{"formula": "MgTe3O8", "sg": "No. 15", "xc": "DFT (r2SCAN)", "effective mass of electrons [m0]": 0.54}
{"formula": "Sc2NbAlB8", "sg": "No. 191", "xc": "DFT (r2SCAN)", "reflectance at 450 nm [%]": 46, "reflectance at 550 nm [%]": 58, "reflectance at 633 nm [%]": 57, "reflectance at 650 nm [%]": 57}
{"formula": "Tl6VBr8", "sg": "Fm-3m", "xc": "r²SCAN+U+rVV10 shifted to the HSE06 gap", "RI (long-wavelength limit)": 2.06, "high-frequency dielectric constant": 4.25, "index of refraction n for 589 nm light": 2.16, "lowest photon energy with direct absorption coefficient α_dir ≥ 1 μm⁻¹ [eV]": 2.98, "theoretical E_onset − E_g [eV]": 0.64, "lowest photon energy with direct absorption coefficient α_dir ≥ 10 μm⁻¹ [eV]": 3.97}
{"formula": "Ca2Au3", "sg": "P4/mbm", "xc": "DFT (r2SCAN)", "ε′(633 nm)": -11, "imaginary relative permittivity (2nk) at 633 nm": 12}
{"formula": "PdGeTe4", "sg": "No. 10", "xc": "r²SCAN+rVV10", "plasma energy ħω_p [eV]": 5.56, "Fermi velocity v_F (rms) [×10⁵ m/s]": 8.74, "ρ_0 × λ [×10⁻¹⁶ Ω m²]": 14.5, "ħω_p,min [eV]": 5.29, "maximum plasma frequency [eV]": 6.03, "ρ × λ (best axis) [×10⁻¹⁶ Ω m²]": 12.5}
{"formula": "TiCrRuAl", "sg": "No. 216", "xc": "DFT (r2SCAN)", "bulk-to-shear modulus ratio": 1.58, "longitudinal speed of sound [km/s]": 7.01, "sound velocity v_T (shear mode) [km/s]": 4.11, "average sound velocity [km/s]": 4.55, "Debye temperature θ_D [K]": 560, "lower limit of lattice thermal conductivity [W/m·K]": 1.4}
{"formula": "Pt3Ga4", "sg": "C2/m", "xc": "DFT (r2SCAN)", "unscreened Drude plasma frequency ħω_p [eV]": 4.95, "lowest bare plasma energy over all polarisations [eV]": 3.82, "lowest volume plasmon energy E_p [eV]": 13.04, "negative of the ratio of the real to the imaginary part of the permittivity at 633 nm": 0.03, "total solar absorptance of an opaque surface [%]": 39, "T_lum (film thickness 10 nm) [%]": 25}
{"formula": "S", "sg": "No. 63", "xc": "r²SCAN+D3(BJ)", "minimum optical phonon frequency ω_min at the Γ point (imaginary modes negative) [cm⁻¹]": 63.52}
{"formula": "C4H12N12Na2O6", "sg": "C2/m", "case": "electrons", "xc": "HSE06 + SOC", "remark": "The electrons are so heavy that they may hop rather than move in bands, which the calculation assumes", "Seebeck coefficient at 300 K and a carrier concentration of 1e+18 cm⁻³ [uV/K]": -759, "Seebeck coefficient at 300 K and a carrier concentration of 1e+19 cm⁻³ [uV/K]": -561, "Seebeck coefficient at 300 K and a carrier concentration of 1e+20 cm⁻³ [uV/K]": -361, "Seebeck coefficient at 300 K and a carrier concentration of 1e+21 cm⁻³ [uV/K]": -149}
{"formula": "GaGeBr5", "sg": "Cc", "xc": "r²SCAN+rVV10", "EFG V_zz (Ga) [×10²¹ V/m²]": -3.89, "quadrupole asymmetry parameter for gallium": 0.80, "magnitude of C_Q(Ga) [MHz]": 16.1, "highest NQR transition frequency for Ga [MHz]": 8.87, "EFG V_zz (Ge) [×10²¹ V/m²]": -18.9, "quadrupole asymmetry parameter for germanium": 0.04}
{"formula": "MnPaPu2O8", "sg": "No. 2", "xc": "DFT (r2SCAN)", "manganese site moment [μ_B]": 3.30, "protactinium site moment [μ_B]": 0.04}
{"formula": "BiCoO(PO4)", "sg": "No. 14", "xc": "r²SCAN+U", "ω_max [cm⁻¹]": 1112, "average phonon frequency [cm⁻¹]": 413, "Debye temperature Θ_D based on the mean phonon frequency ⟨ω⟩ [K]": 793, "widest gap in the phonon density of states [cm⁻¹]": 338, "zero-point energy correction [meV/atom]": 76.9, "specific heat c_v at 298 K [J/g·K]": 0.377}
{"formula": "Ba2SbGeAs", "sg": "P21/m", "xc": "DFT-PBEsol", "remark": "doubtful", "electronic DOS in a window of about ±0.2 eV centered on the Fermi energy [states/eV per atom]": 0.141}
{"formula": "MgSiS3", "sg": "P21/m", "case": "at 300 K", "xc": "r²SCAN+rVV10", "median phonon group velocity (heat-carrying modes, κ_max direction) [km/s]": 3.0, "τ_median of heat carriers along the axis of largest κ [ps]": 7.2}
{"formula": "AgZnPS4", "sg": "Pna21", "case": "S vacancy, site 4a at 0.17 0.95 0.85", "xc": "r²SCAN with HSE06 band edges", "remark": "further charges may be stable", "zero-phonon line energy E_ZPL for capture of an electron by the defect with charge +1 [eV]": 2.56, "reorganisation energy λ for electron capture by a centre of charge +1 [eV]": 0.93, "average phonon energy ⟨ħω⟩ for electron trapping at a defect of charge +1 [meV]": 30, "classical energy barrier to non-radiative electron capture by the defect in charge state +1 [eV]": 0.71, "peak emission energy E_em for electron capture at charge +1 (if radiative) [eV]": 1.63, "emission linewidth at 300 K for electron capture by the +1 charge state [eV]": 0.54}
{"formula": "Ba2ZnSnTe5", "sg": "Cmc21", "xc": "r²SCAN+rVV10", "theoretical bandgap energy [eV]": 0.00}
{"formula": "Ca3Co4Ga4", "sg": "No. 217", "xc": "DFT (r2SCAN)", "number of 3d electrons per cobalt atom in filled states": 7.9, "occupied Co 3d band centre relative to E_F [eV]": -2.10, "number of 4s electrons per gallium atom in filled states": 1.5, "occupied Ga 4s band centre relative to E_F [eV]": -6.43, "number of 4p electrons per gallium atom in filled states": 2.8, "occupied Ga 4p band centre relative to E_F [eV]": -2.28}
{"formula": "AuZn3", "sg": "No. 221", "xc": "AM05", "c44 [GPa]": 30.31, "Poisson's ratio (Voigt–Reuss–Hill average)": 0.391, "speed of sound (longitudinal, polycrystalline) [km/s]": 3.711, "transverse elastic wave velocity in the polycrystal [km/s]": 1.568, "Debye temperature derived from elastic moduli [K]": 216.2}
{"formula": "orthorhombic Ag3PSe4(110) deposited on orthorhombic MgGeN2(100)", "xc": "r²SCAN+rVV10", "work of separation per unit area [J/m^2]": 1.01, "shortest interatomic distance across the interface [Å]": 2.15, "dipole potential step across the interface [eV]": 0.461}
{"formula": "chalcopyrite AgGaSe2", "xc": "HSEsol", "net spin moment [μ_B/atom]": 0.00}
{"formula": "ZnAlCrO4", "sg": "No. 74", "xc": "r²SCAN+U", "rms displacement of Cr along the a axis at 298 K [Å]": 0.055, "r.m.s. amplitude of vibration of chromium parallel to the b axis at 298 K [Å]": 0.053, "r.m.s. amplitude of thermal vibration of Cr along the c-axis at T = 298 K [Å]": 0.053, "rms displacement of O along the a axis at 298 K [Å]": 0.063, "r.m.s. amplitude of vibration of oxygen parallel to the b axis at 298 K [Å]": 0.064, "r.m.s. amplitude of thermal vibration of O along the c-axis at T = 298 K [Å]": 0.062}
{"formula": "LiBr·H2O", "sg": "No. 63", "xc": "DFT (r2SCAN)", "mean on-site force constant Φ_ii of Li [N/m]": 36, "mean on-site force constant Φ_ii of O [N/m]": 561, "mean on-site force constant Φ_ii of H [N/m]": 267, "mean on-site force constant Φ_ii of Br [N/m]": 41}
{"formula": "ScZrSi", "sg": "No. 129", "case": "neutral V_Si, supercell size: 24 atoms, reference: pure elements", "xc": "DFT (r2SCAN)", "formation enthalpy [eV]": 3.29}
{"formula": "Nb8Co", "sg": "No. 139", "xc": "DFT (r2SCAN)", "elastic shear modulus [GPa]": 47.5, "Young's modulus [GPa]": 131, "Poisson's ratio σ": 0.38, "density [g/cm3]": 8.59, "B [GPa]": 177, "universal anisotropy factor A_U": 0.26}
{"formula": "HoNiAl", "sg": "No. 189", "xc": "DFT (r2SCAN)", "energy of the highest-frequency phonon mode [meV]": 40}
{"formula": "AuRhS2", "sg": "No. 15", "xc": "DFT (r2SCAN)", "rms displacement of S along the a axis at 298 K [Å]": 0.069, "r.m.s. amplitude of vibration of sulfur parallel to the b axis at 298 K [Å]": 0.072, "r.m.s. amplitude of thermal vibration of S along the c-axis at T = 298 K [Å]": 0.075}
{"formula": "ordered Cd0.25Zn0.75Te", "sg": "No. 115", "xc": "r²SCAN+D4", "minimum optical phonon frequency ω_min at the Γ point (imaginary modes negative) [cm⁻¹]": 37.31, "mean high-frequency relative permittivity": 7.778, "isotropically averaged refractive index n(λ → ∞)": 2.789}
{"formula": "GaNbO4", "sg": "No. 13", "xc": "WC", "effective mass of electrons [m0]": 1.05}
{"formula": "Hg3GeO4", "sg": "P1", "xc": "r²SCAN+rVV10", "cell volume per atom [Å3/atom]": 17.0}
{"formula": "RbAuCl4", "sg": "No. 14", "measured": "RbAuCl4 (C2/c): formation enthalpy -614 kJ/mol (isoperibol solution calorimetry)", "xc": "optB88-vdW", "heat of formation [eV per atom]": -1.17}
{"formula": "PbVO2(PO4)", "sg": "No. 14", "xc": "hybrid DFT (HSE06)", "theoretical bandgap energy [eV]": 3.65}
{"formula": "Zr2Ir3Si4", "sg": "Cmce", "xc": "DFT (r2SCAN)", "plasma energy ħω_p [eV]": 2.90, "Fermi velocity v_F (rms) [×10⁵ m/s]": 4.27, "ρ_0 × λ [×10⁻¹⁶ Ω m²]": 29.3, "ħω_p,min [eV]": 2.31, "maximum plasma frequency [eV]": 3.69, "ρ × λ (best axis) [×10⁻¹⁶ Ω m²]": 20.2}